Calculated properties

1. NiCrF6 in I4/m: r²SCAN+U crystallographic density D_x 3.55 g/cm³, E_compound − E_competing phases 26 meV per atom
2. BCl3 in P63/m: DFT-r2SCAN atomic volume 27.8 A^3/atom; vs experiment: volume 26.21 Å³/atom (diffraction)
3. Sr14C38P7 in P-3: r²SCAN+rVV10 crystallographic density D_x 3.53 g/cm³, E_compound − E_competing phases 47 meV per atom, crystal binding energy relative to isolated atoms 6.27 eV/atom, DOS(E_F) 0.17 per eV per atom
4. Tc2C in P-3m1: r²SCAN+rVV10 crystallographic density D_x 10.04 g/cm³, crystal binding energy relative to isolated atoms 6.75 eV/atom, DOS(E_F) 0.783 per eV per atom
5. ThTe2I2 in C2/m: vdW-DF3-opt2 energy cost of exfoliation per unit area (ΔE_exf) 16.0 meV/Å^2
6. PbF2 in P4/nmm, compare: structure: DFT-PBEsol volume V from the PBE functional revised for solids (PBEsol) 15.41 A^3/atom, formation energy calculated with the PBEsol functional -2.292 eV/atom; vs experiment: PbF2 (Fm-3m): volume 17.38 Å³/atom (diffraction); PbF2 (phase not stated): formation enthalpy -677 kJ/mol (298 K)
7. ZnSb2Te4 in Fd-3m: DFT-r2SCAN crystallographic density D_x 5.82 g/cm³, E_compound − E_competing phases 93 meV per atom, crystal binding energy relative to isolated atoms 2.39 eV/atom, DOS(E_F) 0.03 per eV per atom
8. CrTi2O6 in P42/mnm: r²SCAN+U atomic volume 10.1 A^3/atom
9. Sr in 400 nm of Ga18In18N36, doped to 3e16 cm⁻³: VASP (PBE+U) E_t − E_v 0.7751 eV, open-circuit voltage V_oc 1.10 V, log10(J_dark) -13.0 A/cm²
10. TiWMoOs in F-43m: DFT-r2SCAN magnetic moment 0.00 μ_B/atom
11. CsBrO3 in R3m: DFT-r2SCAN calculated direct band gap 4.59 eV
12. VSe, (11-20) slab, about 7 Å thick: DFT-PBE (remark: not the ground state) work function φ 4.31 eV
13. LuMn2Rh4Sn in P4/mmm: DFT-r2SCAN enthalpy of formation -0.68 eV/atom
14. TaNbAsP in Pc: DFT-PBE atomic volume 16.8 A^3/atom
15. NaOH in P4/nmm: r²SCAN+rVV10 enthalpy of formation -1.44 eV/atom; vs experiment: NaOH (α, Cmcm): formation enthalpy -426.6 kJ/mol, or -1.474 eV/atom (298 K)
16. WSTe in P63mc, 2D sheet, 1 layer: PET-MAD-S 1.6+D3(BJ) (machine-learned potential) cleavage energy 0.48 J/m^2
17. Ho2NiAgSb2(001) surface in P-4m2: learned potential, on a structure that it relaxed and DFT didn't CH3 adsorption energy E_ads by machine-learned force field (MLFF-optimised geometry, not re-optimised with DFT) -0.10 eV
18. Hf3Ge3N8 in R3: PBE0 calculated band gap E_g 3.22 eV
19. HfSe2, sheet, +1.6% uniaxial strain in its plane, at right angles to a shortest lattice vector: DFT-PBEsol lowest zone-center optical phonon frequency (negative if imaginary) 96.75 cm-1
20. As2Si3O9 in P63/m, 2D sheet, 1 layer: PBE+D3(BJ) cleavage energy 0.44 J/m^2
21. YAlN2 in P3m1: DFT (LDA) calculated band gap E_g 1.81 eV
22. CuAgZn2 in Fm-3m: DFT-r2SCAN magnetic moment 0.00 μ_B/atom
23. monoclinic ZrO2 in P21/c, at 3 GPa: PET-OMAD-S (machine-learned potential) bulk modulus B 162 GPa; vs experiment: ZrO2 (P21/c) at ambient pressure: bulk modulus 187 GPa (single crystal, average of single-crystal elastic constants from Brillouin scattering)
24. CuSe2O5 in C2/c: DFT-r2SCAN site magnetic moment (max.) 0.64 μ_B, saturation magnetization 0.00 T, magnetic energy difference ΔE = E_other − E_FM (lowest-energy other order) -29 meV per magnetic atom; vs experiment: ordered moment 0.52 μB (for Cu, at 6 K, by neutron diffraction, on a single crystal)